Simulation summary

## HfTi2Sb (P4/mmm)
PBEsol+DMFT results
electronic specific-heat coefficient γ: 12.040 mJ/(mol K²)

## LaNdNi4Ge2Sb2 (Imma)
PBEsol+DMFT results
electronic specific-heat coefficient γ: 13.96 mJ/(mol K²)

## Ru2La2GeSi (P4mm)
PBEsol+DMFT results
electronic specific-heat coefficient γ: 10.782 mJ/(mol K²)

## MoSe2 (molybdenum diselenide) (R-3m), on the lattice of SnSe2
PBEsol+DMFT results
electronic specific-heat coefficient γ: 24.150 mJ/(mol K²)

## Cu3Ag2Co2 (C2/m), (001) surface plane, 11.8 Å film
PBEsol+DMFT results
electronic specific-heat coefficient γ: 144.55 mJ/(mol K²)

## Ga5FeOs4 (P4/mmm), +1.6% biaxial strain in the (110) plane, other dimensions held
PBEsol+DMFT results
electronic specific-heat coefficient γ: 33.94 mJ/(mol K²)

## Cr4W (I4/m), (110) surface plane, 4.6 Å film
PBEsol+DMFT results
electronic specific-heat coefficient γ: 20.745 mJ/(mol K²)

## Mo6ZrP4 (P-6m2), on the lattice of ZrFe6P4
PBEsol+DMFT results
electronic specific-heat coefficient γ: 19.84 mJ/(mol K²)

## CoAgB (P4/nmm)
PBEsol+DMFT results
electronic specific-heat coefficient γ: 2.706 mJ/(mol K²)

## CoIr3 (I4/mmm)
PBEsol+DMFT results
electronic specific-heat coefficient γ: 15.408 mJ/(mol K²)

## GaFeTi2 (F-43m), on the lattice of Mn2FeGa
PBEsol+DMFT results
electronic specific-heat coefficient γ: 15.272 mJ/(mol K²)

## Al4Fe2IrRh (P4/mmm)
PBEsol+DMFT results
electronic specific-heat coefficient γ: 19.424 mJ/(mol K²)

## Ni5GeAs2 (Immm), (001) surface plane, 5.6 Å film
PBEsol+DMFT results
electronic specific-heat coefficient γ: 31.800 mJ/(mol K²)

## AlHf2B6, (10-10) film, about 9 Å thick ({11-20} on the underlying hexagonal axes), with Ti for the outermost Hf
PBEsol+DMFT results
electronic specific-heat coefficient γ: 11.628 mJ/(mol K²)

## AgNi2Sc3 (P4/mmm), -1.2% biaxial strain in the (100) plane
PBEsol+DMFT results
electronic specific-heat coefficient γ: 10.554 mJ/(mol K²)

## Al5CoCu4 (P4/mmm)
PBEsol+DMFT results
electronic specific-heat coefficient γ: 10.63 mJ/(mol K²)

## Pt2Mo-type Ni2Mo
PBEsol+DMFT results
electronic specific-heat coefficient γ: 6.111 mJ/(mol K²)

## ZnIrFeHf (F-43m), on the lattice of TiFeIrZn
PBEsol+DMFT results
electronic specific-heat coefficient γ: 21.744 mJ/(mol K²)

## ZnFe2Si (P4/mmm), +3% uniaxial strain along [001]
PBEsol+DMFT results
electronic specific-heat coefficient γ: 27.940 mJ/(mol K²)

## Pb2Pd (I4/mcm)
PBEsol+DMFT results
electronic specific-heat coefficient γ: 3.903 mJ/(mol K²)
experimental value: Sommerfeld coefficient = 6.33 mJ/(mol K²) (by heat capacity, on a single crystal)

## PtRuTa2 (Cmmm), +0.8% uniaxial strain along [001]
PBEsol+DMFT results
electronic specific-heat coefficient γ: 4.992 mJ/(mol K²)

## Au2RhZr (P4/mmm)
PBEsol+DMFT results
electronic specific-heat coefficient γ: 10.916 mJ/(mol K²)

## LaRh3Al2 (P6/mmm), on the lattice of LaAg3Al2
PBEsol+DMFT results
electronic specific-heat coefficient γ: 12.486 mJ/(mol K²)

## Cr2YSi2 (I4/mmm), +1% biaxial strain in the (001) plane
PBEsol+DMFT results
electronic specific-heat coefficient γ: 58.15 mJ/(mol K²)